First-principles data

* Ca3GaN [Pm-3m]: r2SCAN formation energy -0.71 eV atom⁻¹
* Sc4Mn2Fe2Si3Ge [Pm, #6], 2 + 2 superlattice: r2SCAN+rVV10 (remark: doubtful: it includes the strain energy of another functional's geometry) formation energy -0.65 eV atom⁻¹
* Rh2AlSi2 [P-3m1, #164]: r2SCAN formation energy -0.73 eV atom⁻¹
* Mg3PdGa2Al3 [P-62m]: r2SCAN formation energy -0.34 eV atom⁻¹
* CoRhSbAs3 [P21/c], no spin: r2SCAN+rVV10 formation energy -0.38 eV atom⁻¹
* Ca16CeSi7O32 [Pm, #6]: PBE0 formation energy -3.15 eV atom⁻¹
* rutile RuO2: HSE06 formation energy -0.98 eV atom⁻¹ [lab value: formation enthalpy -305.1 kJ/mol, or -1.054 eV/atom (298 K, Kubaschewski thermochemical tables)]
* Na2NiSnO4 [P2/m, #10]: r2SCAN+U formation energy -1.80 eV atom⁻¹
* VMoO5 [P4/n, #85]: r2SCAN+U+rVV10 formation energy -2.13 eV atom⁻¹
* InGa2Sb3 [I-4m2]: PBEsol formation energy -0.09 eV atom⁻¹
* Zr3Si5C8 [P3m1]: SCAN (remark: doubtful: it includes the strain energy of another functional's geometry) formation energy -0.11 eV atom⁻¹
* Sr7SnTa32O88 [P312]: r2SCAN formation energy -3.18 eV atom⁻¹
* MgTa2C [P63/mmc, #194]: r2SCAN formation energy -0.37 eV atom⁻¹
* Ca3PbH2 [Cmcm, #63]: WC formation energy -0.65 eV atom⁻¹
* TiV2Se4 [C2/m]: r2SCAN formation energy -1.14 eV atom⁻¹
* Nb3CrRu4 [Im-3m, #229]: PET-OMat-S (machine-learned potential) formation energy -0.07 eV atom⁻¹
* Mg7NiMn6O14 [R-3, #148]: HSE06 formation energy -2.30 eV atom⁻¹
* LaZnSiSb [P4/nmm, #129]: r2SCAN+rVV10 formation energy -0.67 eV atom⁻¹
* HgZn2Sb3 [P21/c]: r2SCAN formation energy -0.01 eV atom⁻¹
* Mn4IrSi3N8 [P-4]: r2SCAN formation energy -0.68 eV atom⁻¹
* Zr6ZnAs2 [P-62m, #189]: r2SCAN formation energy -0.77 eV atom⁻¹
* ZnAlSbTe [Pmn21, #31]: r2SCAN+rVV10 formation energy -0.38 eV atom⁻¹
* KAg2SbS4 [I-42m, #121]: r2SCAN+rVV10 formation energy -0.48 eV atom⁻¹
* OsGe2 [C2/m, #12]: SCAN formation energy -0.11 eV atom⁻¹
* NbB5O10 [P21/c, #14]: r2SCAN formation energy -2.53 eV atom⁻¹
* K3NbO(PO4)2 [P21/c]: r2SCAN formation energy -2.60 eV atom⁻¹
* Ti3Re2Sn [P4/mmm, #123]: r2SCAN formation energy -0.44 eV atom⁻¹
* In2TaNbO8 [P2, #3]: PBEsol formation energy -2.40 eV atom⁻¹
* CaAgMoCl6 [P-31c, #163]: r2SCAN+U+rVV10 formation energy -1.61 eV atom⁻¹
* Pd3Pt4Al2 [C2/m, #12]: r2SCAN formation energy -0.59 eV atom⁻¹
* Cs2PtF6 [P-3m1, #164]: r2SCAN formation energy -2.40 eV atom⁻¹
* KLi2ReBr8 [P-1, #2]: r2SCAN+rVV10 formation energy -1.05 eV atom⁻¹